Computed values

We ran r2SCAN+D3(BJ) on C14H24Ge2 [C2/m, monoclinic] and found that its calculated band-gap energy is 4.87 eV.
When La2PdAgGe2 [P-6m2] is calculated with r2SCAN, the shear modulus μ is 34.4 GPa, the Young modulus is 90.7 GPa, the Poisson's ratio ν is 0.32, the ρ is 7.42 g cm⁻³, the B is 80.3 GPa and the Ranganathan–Ostoja-Starzewski anisotropy index is 0.17.
When W substituting for Mo (4-fold site) in Ag2Mo2O7 [P-1] (1 in 8) is calculated with r2SCAN+rVV10 (remark: doubtful: this method may have relaxed the cell to another structure than the given one), the calculated largest E_g near the Fermi energy is 2.256 eV and the calculated HOMO-LUMO gap is 2.256 eV. As measured, undoped Ag2Mo2O7 (P-1) has a band gap of 2.63 eV (diffuse reflectance).
When CaF2 [Pnnm, orthorhombic] is calculated with r2SCAN (remark: without LO-TO splitting), the ω_max(Γ) is 435 1/cm. Experiment gives CaF2 (fluorite, Fm-3m) a highest zone-centre phonon of 323 cm⁻¹ (single crystal, 300 K, Raman spectroscopy).
We ran r2SCAN on ordered HfSe1.5S1.5 [Pm, monoclinic] and found that its powder SHG coefficient is 32.2 pm/V, its max. d_SHG (all polarizations parallel) is 76.4 pm/V and its Miller's ratio is 0.108 pm/V.
We ran r2SCAN+U+rVV10 on NaPb2MnCl8 [P2/m, monoclinic] and found that its calculated band gap of the insulating spin channel is 3.69 eV.
We ran MACE-MPA-0 (machine-learned potential) on Zn2SiGeP4 [Pm, monoclinic] (m/n superlattice, m = 1, n = 1) and found that its shear modulus (VRH average) is 30.17 GPa, its Hill Young's modulus E_H is 80.27 GPa, its polycrystalline Poisson's ratio ν (Hill average) is 0.331, its longitudinal wave velocity of the polycrystalline aggregate is 5.696 km/s, its transverse wave speed c_T in a polycrystalline solid is 2.866 km/s and its Θ_D (elastic) is 352.0 K.
When NiGeTeO6 [P-31c, trigonal] (T = 300 K) is calculated with r2SCAN+U, the Λ_median of heat-carrying phonons is 59 nm, the median speed of heat-carrying phonons is 3.5 km/s and the median relaxation time τ of the heat carriers is 15 ps.
When MgTiN2 [R-3m, rhombohedral] is calculated with r2SCAN+rVV10, the cell volume per atom is 9.7 Å³/atom.
When YbMnF6 [P-1, triclinic] is calculated with r2SCAN+U, the formation energy relative to the convex hull is 51 meV atom⁻¹, the ρ is 4.71 g cm⁻³ and the formation energy with SOC is -3.419 eV atom⁻¹.
When Tb3ReB7 [Cmcm] is calculated with r2SCAN (remark: metallic, and in good metals electrons carry most of the heat), the Wiedemann–Franz electronic thermal conductivity at 300 K is 5.1 W/m-K, the Pugh's ductility index (B/G) is 1.23, the P-wave velocity V_P is 6.27 km/s, the sound velocity v_T (shear mode) is 3.91 km/s, the mean sound speed is 4.31 km/s, the θ_D is 561 K and the minimum phonon thermal conductivity is 1.5 W/m-K.
We ran r2SCAN on Y_{Al} in amorphous Al2MgO4 (arithmetic mean over sites) (remark: the same calculation in HSE06 failed its lab check; a learned potential made the glass) and found that its donor level (+/0) above E_v is 0.02 eV and its acceptor level (0/−) above E_v is 4.59 eV.
When ZnGa2Al2 [Ibam, orthorhombic] is calculated with r2SCAN, the reflectance (λ = 450 nm) is 83 %, the reflectance (λ = 550 nm) is 81 %, the reflectance (λ = 633 nm) is 80 % and the reflectance (λ = 650 nm) is 80 %.
We ran HSE06 on Cs6Pb3SnTe [P63mc, hexagonal] and found that its calculated band-gap energy is 1.36 eV.
We ran r2SCAN on Mg3Ag4In2Ga2 [P-3m1] and found that its CIE L* is 87, its CIELAB a* is -1, its CIELAB b* (+ yellow, − blue) is -1 and its CIE 1976 a,b chroma is 2.
When C26H39Cl2N2O4Y [C2] is calculated with r2SCAN+rVV10, the m*_h,b is 34 m_0.
When p-type carriers in RbCd(CO3)F [P-6m2, hexagonal] is calculated with HSE06 + SOC (remark: The holes are so heavy that they may hop rather than move in bands, which the calculation assumes), the Seebeck coefficient at 300 K and a carrier concentration of 1e+18 cm⁻³ is 774 μV K⁻¹, the Seebeck coefficient at 300 K and a carrier concentration of 1e+19 cm⁻³ is 576 μV K⁻¹, the Seebeck coefficient at 300 K and a carrier concentration of 1e+20 cm⁻³ is 378 μV K⁻¹ and the Seebeck coefficient at 300 K and a carrier concentration of 1e+21 cm⁻³ is 191 μV K⁻¹.
When AgTe2S4 [C2/m, monoclinic] is calculated with r2SCAN+rVV10, the C11 is 85.4 GPa, the C12 is 37.7 GPa, the C13 is 26.3 GPa, the C22 is 69.9 GPa, the C23 is 13.1 GPa and the C33 is 42.6 GPa.
When SrIr12B6 [R-3m, rhombohedral] is calculated with r2SCAN, the magnitude of the B quadrupole coupling constant is 0.543 MHz and the highest-frequency B NQR line is 0.302 MHz.
We ran r2SCAN on Sr3ZnAl3Ge2 [P-62m, hexagonal] and found that its C11 is 75.9 GPa, its C12 is 37.9 GPa, its C13 is 34.2 GPa, its C33 is 100 GPa and its C44 is 49.6 GPa.
We ran r2SCAN on PbThV2O8 [I-4m2, tetragonal] and found that its electron effective mass is 1.60 m_0.
We ran r2SCAN and HSE06 on GdMoO4Cl [C2/m, monoclinic] and found that its high-frequency dielectric constant is 3.38, its ionic contribution to the dielectric constant is 5.79, its n is 1.84, its birefringence is 0.103, its below-bandgap Fresnel reflectance is 0.087 and its α_e is 13.2 Å³ per formula unit.
When P substituting for N in Sr2N2I [C2/c] (1 in 12) is calculated with r2SCAN+D3(BJ), the near-Fermi-level density of states (DOS, window half-width ≈ 0.4 eV) is 0.397 states/eV per atom.
When C16H15NO4 [P-1, triclinic] is calculated with r2SCAN+rVV10, the average Bader volume per C atom is 9.4 Å³, the average Bader volume per H atom is 5.9 Å³, the average Bader volume per O atom is 15.5 Å³ and the average Bader volume per N atom is 14.2 Å³.
We ran r2SCAN on Ba2Ag7Ga2 [C2/m, monoclinic] and found that its mean net atomic charge of Ba from Bader analysis is 1.24 e, its mean net atomic charge of Ag from Bader analysis is -0.33 e and its mean net atomic charge of Ga from Bader analysis is -0.08 e.
When Zr4Ni3Pt [Pmm2] is calculated with r2SCAN, the C11 is 200 GPa, the C12 is 139 GPa, the C13 is 109 GPa, the C22 is 224 GPa, the C23 is 128 GPa and the C33 is 223 GPa.
When MgNbRuRh [F-43m, cubic] is calculated with r2SCAN, the density of states at the Fermi energy is 0.11 per eV per atom.
When rocksalt PtC is calculated with r2SCAN, the magnetic moment per atom is 0.00 μB per atom.
We ran r2SCAN with HSE06 band edges on Y on Sm's site in Sm(IO3)3 [P21/c] (in equilibrium with the phases into which the crystal would decompose) (remark: further charges may be stable) and found that its defect formation energy E^f for a mid-gap Fermi level is 0.05 eV.
We ran r2SCAN on HfTaNb2 [P4/mmm] and found that its PDOS(E_F) of hafnium 5d orbitals per eV per atom of Hf is 1.30, its PDOS(E_F) of tantalum 5d orbitals per eV per atom of Ta is 0.95 and its PDOS(E_F) of niobium 4d orbitals per eV per atom of Nb is 1.39.
When Pt3Cu2Al10 [I4/mmm, tetragonal] is calculated with r2SCAN, the a-axis lattice constant is 4.121 Å and the cell parameter along the c axis is 29.35 Å.
We ran r2SCAN on NbRuPd2 [Pmma] and found that its average Bader volume per Nb atom is 12.7 Å³, its average Bader volume per Ru atom is 16.9 Å³ and its average Bader volume per Pd atom is 15.5 Å³.